Computed values

Task: estimate the HSE06+SOC result for Rb2Te5 [C2/m].
Answer: ratio of electrical conductivity to relaxation time along the highest-conductivity axis at 600 K without doping 0.011 ×10¹⁸ per Ω m s, ratio of electrical conductivity to relaxation time along the highest-conductivity axis at 900 K without doping 0.27 ×10¹⁸ per Ω m s, undoped σ/τ along the second-best conducting axis at 600 K 0.0038 ×10¹⁸ per Ω m s, undoped σ/τ along the second-best conducting axis at 900 K 0.071 ×10¹⁸ per Ω m s, relaxation-time-normalized conductivity at 600 K (undoped, third-highest principal value) 0.0016 ×10¹⁸ per Ω m s and relaxation-time-normalized conductivity at 900 K (undoped, third-highest principal value) 0.034 ×10¹⁸ per Ω m s

Task: estimate the r²SCAN result for Sr2Fe2Ge2C [C2/m, no. 12].
Answer: elastic tensor component C46 5.6 GPa

Task: estimate the r²SCAN result for SrPdPtGe2 [P4/nmm].
Answer: elastic tensor component C11 165 GPa, elastic tensor component C12 56.5 GPa, elastic tensor component C13 90.5 GPa, elastic tensor component C33 144 GPa, elastic tensor component C44 44.0 GPa and elastic tensor component C66 22.1 GPa

Q: What does r2SCAN+rVV10 give for Hg(NH2)Cl [Pmma, no. 51]?
A: The square root of the per-axis mean-square displacement (MSD) of Hg at 298 K is 0.146 angstrom, the square root of the per-axis mean-square displacement (MSD) of N at 298 K is 0.147 angstrom, the square root of the per-axis mean-square displacement (MSD) of H at 298 K is 0.202 angstrom and the square root of the per-axis mean-square displacement (MSD) of Cl at 298 K is 0.157 angstrom.

Q: What does r2SCAN+rVV10 give for Cu2CdGeTe2Se2 [Fmm2]?
A: The V/N is 25.4 Å3/atom.

Task: estimate the r2SCAN+rVV10 result for BiSn5Te4 [I4/mmm, no. 139].
Answer: resistivity × MFP, worst axis 55.6 ×10⁻¹⁶ Ω m²

Q: What does r2SCAN+SOC give for Tl2AgCaCl5 [Cmc21, no. 36]?
A: The valence-band spin-splitting energy is 88 meV, the valence-band spin-splitting coefficient α is 0.61 eV Å and the conduction-band spin splitting is 24 meV.

Task: estimate the a dielectric-dependent hybrid+SOC result for the SrSnO3/SrTiO3 interface on KTaO3(001).
Answer: ΔE_v (SrSnO3 relative to SrTiO3) -1.055 eV, calculated band gap of SrSnO3 4.530 eV and calculated band gap of SrTiO3 3.371 eV

Task: estimate the r²SCAN result for SrGdZn2Ga2 [P-3m1].
Answer: lowest zone-center optical phonon frequency (negative if imaginary) 81.73 cm-1

Task: estimate the r2SCAN+U result for MnAl2TeO8 [Cmmm, no. 65].
Answer: hull distance 40 meV per atom, ρ_calc 5.25 g/cm^3 and energy of formation including the spin-orbit interaction -2.273 eV atom⁻¹

Task: estimate the r²SCAN result for IrSnP [P21/c, no. 14].
Answer: resistivity × MFP, worst axis 45.9 ×10⁻¹⁶ Ω m²

Task: estimate the r2SCAN+rVV10 result for RbSrZnBr5 [C2/c].
Answer: hull distance 53 meV per atom, cohesive energy (E_coh) 3.24 eV atom⁻¹ and ρ_calc 3.66 g/cm^3

Q: What does GGA-PBEsol give for Li3BiO4 [P2/c, no. 13]?
A: The electron effective mass m* is 0.48 m₀.

Task: estimate the r²SCAN result for TiFeCuSn [F-43m, no. 216].
Answer: Ti 3d projected DOS at the Fermi level (states/eV per Ti atom) 0.74, Fe 3d projected DOS at the Fermi level (states/eV per Fe atom) 0.39, Cu 3d projected DOS at the Fermi level (states/eV per Cu atom) 0.10, Sn 5s projected DOS at the Fermi level (states/eV per Sn atom) 0.005 and Sn 5p projected DOS at the Fermi level (states/eV per Sn atom) 0.14

Task: estimate the GGA-PBEsol result for Ta3WTi2C6 [P-3m1, no. 164] (+1% uniaxial strain along [11-20]).
Answer: V/N 10.5 Å3/atom

Task: estimate the PBE+D3 result for α-Ti3AlC2.
Answer: polycrystalline shear modulus G 139 GPa, polycrystalline Young's modulus E 328 GPa, polycrystalline Poisson's ratio ν 0.181, second-order elastic constant C11 378 GPa, second-order elastic constant C12 80.7 GPa and second-order elastic constant C13 76.8 GPa
When it is measured, the shear modulus is 124 GPa (295 K, pulse-echo ultrasound), the Young's modulus is 297 GPa and the Poisson's ratio is 0.2.

Task: estimate the GGA-PBEsol result for CsLiTe [P4/nmm].
Answer: lowest zone-center optical phonon frequency (negative if imaginary) 48.43 cm-1, ⟨ε_∞⟩ 4.861, isotropically averaged refractive index n(λ → ∞) 2.205 and birefringence Δn (n_e − n_o) -0.112

Q: What does r²SCAN give for Sr2Mg5In5 [Pmmm]?
A: The absorption cross section per unit volume of a small sphere in water from 400 to 700 nm is 15 μm²/μm³ and the absorption cross section per unit volume of a small sphere in water from 700 to 1350 nm is 4.1 μm²/μm³.

Q: What does r²SCAN give for Sn2Ge8Se3S3Te4 [Amm2, no. 38]?
A: The ΔH_f is -0.11 eV atom⁻¹.

Task: estimate the r2SCAN+rVV10 result for 2H-VS2 [P63/mmc, no. 194].
Answer: hull distance 56 meV per atom, cohesive energy (E_coh) 4.70 eV atom⁻¹ and ρ_calc 3.27 g/cm^3

Task: estimate the PET-OMat-S (machine-learned potential) result for Hf5TiRh4 [P4/mmm, no. 123].
Answer: compression modulus 155 GPa

Q: What does r²SCAN give for Sr2CuAu4Ga3 [P-4m2, no. 115]?
A: The ΔH_f is -0.57 eV atom⁻¹.

Q: What does HSE give for melt-quenched amorphous Ge6As28Sb11Te11.6Se43.5 (at.%) (remark: a learned potential made the glass)?
A: The calculated E_g excluding tail states is 1.901 eV.

Task: estimate the MACE-MPA-0 (machine-learned potential) result for TiSe2 [Pbcn, no. 60].
Answer: V/N 22.4 Å3/atom
In the lab, TiSe2 (P-3m1) shows a volume of 21.60 Å³/atom (diffraction).

Q: What does r²SCAN give for the (310) surface plane of Mg4ZnSe5 [Cmc21, no. 36]?
A: The γ_surf is 0.48 J/m².

Task: estimate the r2SCAN+rVV10 result for LuO(NO3) [Aem2, no. 39].
Answer: NN N–O separation 1.19 angstrom and NN Lu–O separation 2.17 angstrom

Q: What does r²SCAN give for Y2MnC2 [Pnma]?
A: The elastic tensor component C11 is 189 GPa, the elastic tensor component C12 is 45.5 GPa, the elastic tensor component C13 is 71.8 GPa, the elastic tensor component C22 is 280 GPa, the elastic tensor component C23 is 60.5 GPa and the elastic tensor component C33 is 196 GPa.

Q: What does r2SCAN+rVV10 give for La8Ge3Te4S [R-3m]?
A: The mean atoms-in-molecules (AIM) basin volume for La is 24.2 Å^3, the mean atoms-in-molecules (AIM) basin volume for Ge is 37.0 Å^3, the mean atoms-in-molecules (AIM) basin volume for Te is 42.7 Å^3 and the mean atoms-in-molecules (AIM) basin volume for S is 31.6 Å^3.

Task: estimate the r²SCAN result for BaZn2AlSi [I4mm].
Answer: EFG tensor eigenvalue V_zz for Ba 4.06 ×10²¹ V/m², Ba-site field-gradient asymmetry parameter 0.00, absolute value of eQV_zz/h at the barium nucleus 23.2 MHz, highest pure quadrupole resonance frequency of barium 11.6 MHz, EFG tensor eigenvalue V_zz for Zn -3.71 ×10²¹ V/m² and Zn-site field-gradient asymmetry parameter 0.31

Q: What does r2SCAN+rVV10 give for Li2BeSnTe4 [Pc, no. 7]?
A: The magnetic moment is 0.00 Bohr magnetons per atom.

Task: estimate the HSE result for a pair made of lanthanum incorporated on the hafnium sublattice and strontium incorporated on the hafnium sublattice in HfZrO4 [Pc, no. 7] (an ordered alloy) (remark: the host may rearrange around La_Hf–Sr_Hf(+1)).
Answer: spin magnetic moment in the +1 charge state 2 μ_B

Q: What does DFT-LDA give for Nd3Ga3Ge2O10S3 [P-62c] (remark: 4f levels left out)?
A: The calculated band-gap energy is 3.15 eV.